| Compound | Symmetry | Case | Theory | Remark | Result | lab value |
|---|---|---|---|---|---|---|
| rhombohedral WPtSe$_4$ | R-3m | - | HSE06 | doubtful: it includes the strain energy of another functional's geometry | formation energy per atom -0.32 eV per atom | - |
| monoclinic Ni$_3$Mo$_2$O$_{11}$Te | C2/m | - | r2SCAN+U | - | minimum optical phonon frequency at q = 0 78 cm-1 | - |
| SnS (100)/ScAlN$_2$ (100) [wurtzite (11-20)] stack | - | - | r2SCAN+rVV10 with HSE06 band edges | - | valence-band offset (film minus the substrate) 1.11 eV; conduction-band offset (film minus the substrate) -1.87 eV | - |
| orthorhombic ordered LaZr$_{0.5}$Ti$_{0.5}$Ir | Ibam | - | r2SCAN | - | principal component of the electric field gradient at the lanthanum site 2.66 ×10²¹ V/m²; absolute value of eQV_zz/h at the lanthanum nucleus 13.3 MHz; highest ν$_{NQR}$(La) 2.82 MHz; principal component of the electric field gradient at the zirconium site 6.66 ×10²¹ V/m²; EFG asymmetry (Zr) 0.61 | - |
| CoNiAg | Imm2 | on the lattice of CoNiCu | PBEsol | - | density of states within about 0.2 eV of the Fermi energy 1.231 states/eV per atom; ⟨v$_F$⟩ 2.393 10⁵ m/s; DOS spin polarization near E$_F$ -77.04 %; maximum atom-resolved spin moment 1.596 Bohr magnetons | - |
| cubic InRhRuSc | F-43m | - | r2SCAN | - | imaginary part of the interband dielectric function at 0.5 eV 34; imaginary part of the interband dielectric function at 0.75 eV 19; imaginary part of the interband dielectric function at 1 eV 18; imaginary part of the interband dielectric function at 1.25 eV 18; imaginary part of the interband dielectric function at 1.5 eV 23; imaginary part of the interband dielectric function at 2 eV 14 | - |
| Ho2PoS2 | Immm | - | HSE06+D3 | - | average volume per atom 29.0 Å³/atom | - |
| orthorhombic ZrSrSe$_3$ | Pnma | at T = 300 K | r2SCAN+rVV10 | - | percentage ratio of third-order to harmonic forces under classical thermal sampling 19; 100 × τ$_{4ph}$⁻¹/τ$_{total}$⁻¹ for heat-carrying modes 9; tunnelling contribution as a percentage of thermal conductivity 13 | - |
| monoclinic Mo$_7$Si$_3$ | P2/m | - | r2SCAN | - | theoretical electronic band gap 0.00 eV | - |
| Rb4SiO4 | C2/c | - | r2SCAN | - | E above hull 0.0 meV per atom; energy of cohesion 4.26 eV per atom; crystal density 3.99 g/cm³ | - |
| LiAm2RuO6 | P21/c | - | r2SCAN | - | local magnetic moment on Am 5.23 Bohr magnetons; local magnetic moment on Ru -1.36 Bohr magnetons | - |
| Pt3RhTe8 | C2/m | - | r2SCAN+rVV10 | - | width of the energy range where the principal components of Re ε differ in sign 0.00 eV; mean imaginary part of the interband dielectric function from 800 to 2500 nm 33 | - |
| orthorhombic InNb$_{12}$Sb$_3$ | Pmmm | - | r2SCAN | - | minimum Nb–Nb interatomic distance 2.61 Å; nearest-neighbour bond length d(Nb–Sb) 2.95 Å; nearest-neighbour bond length d(Nb–In) 2.96 Å | - |
| monoclinic Mo$_3$GaN$_5$ | Cm | - | r2SCAN+rVV10 | - | net magnetic moment μ 0.00 μB/atom | - |
| ThS2 | Fm-3m | - | r2SCAN shifted to the HSE06 gap | - | E$_{onset}$ (direct absorption, α = 10/μm) 3.58 eV; linear absorption coefficient (direct transitions, 589 nm) 0.00 per μm; ideal PCE at 0.5 μm absorber thickness (direct transitions only) 1.2 % | - |
| Fm-3m TbTe(100) on P-4m2 InGaP2(100) [zincblende (110)] | - | - | r2SCAN+rVV10 | this method failed a lab check: work of separation | separation work 1.05 J m-2 | - |
| Ba2TlNbO6 | I4/m | - | rVV10 | - | average volume per atom 15.6 Å³/atom | - |
| half-Heusler BiCoZr | - | uniaxial [110] strain of -1% | PBEsol | - | lowest Γ-point phonon frequency excluding acoustic modes (imaginary reported as negative) 178.0 cm-1; mean κ$_{lat}$ (T = 300 K) 17.87 W/m·K; mean κ$_{lat}$ of the monoisotopic crystal at T = 300 K 18.21 W/m·K | unstrained BiCoZr (F-43m): thermal conductivity = 9 W/(m K) (polycrystal, 295 K, less the electrons' part) |
| Si0.84375Ge0.15625/Si0.125Ge0.875 on Si0.84375Ge0.15625(001) | - | - | HSE06+SOC | - | conduction-band offset (second layer minus the first layer) 0.300 eV; valence-band offset (first layer minus the second layer) -0.751 eV; theoretical E$_g$(first layer) 1.06 eV; theoretical E$_g$(second layer) 0.610 eV | - |
| rhombohedral ZnSrAsI | R-3m | - | r2SCAN+rVV10 | - | electron effective mass in the ab plane 0.10 m0 | - |
| monoclinic AgGeF$_5$ | C2/c | - | r2SCAN | - | electron occupation of the 4d subshell per silver atom 10; silver 4d band centre (filled states only, valence band top at zero) -0.35 eV; electron occupation of the 4s subshell per germanium atom 0.5; germanium 4s band centre (filled states only, valence band top at zero) -9.34 eV; electron occupation of the 4p subshell per germanium atom 0.7; germanium 4p band centre (filled states only, valence band top at zero) -6.39 eV | - |
| Cu2AgAu2Zn2 | C2/m | - | r2SCAN | - | principal component of the electric field gradient at the copper site -1.38 ×10²¹ V/m²; EFG asymmetry (Cu) 0.30; absolute value of eQV_zz/h at the copper nucleus 7.36 MHz; highest ν$_{NQR}$(Cu) 3.73 MHz; principal component of the electric field gradient at the silver site -4.69 ×10²¹ V/m²; EFG asymmetry (Ag) 0.12 | - |
| orthorhombic GaPdScY | Amm2 | - | r2SCAN | - | real part of the dielectric function at 633 nm -2.4; imaginary permittivity ε″ at 633 nm 18 | - |
| rhombohedral Pd$_2$RuY$_4$ | R-3m | - | r2SCAN | - | 400–700 nm absorption cross section per volume of a sphere in water in the small-particle limit 24 μm²/μm³; 700–1350 nm absorption cross section per volume of a sphere in water in the small-particle limit 6.8 μm²/μm³ | - |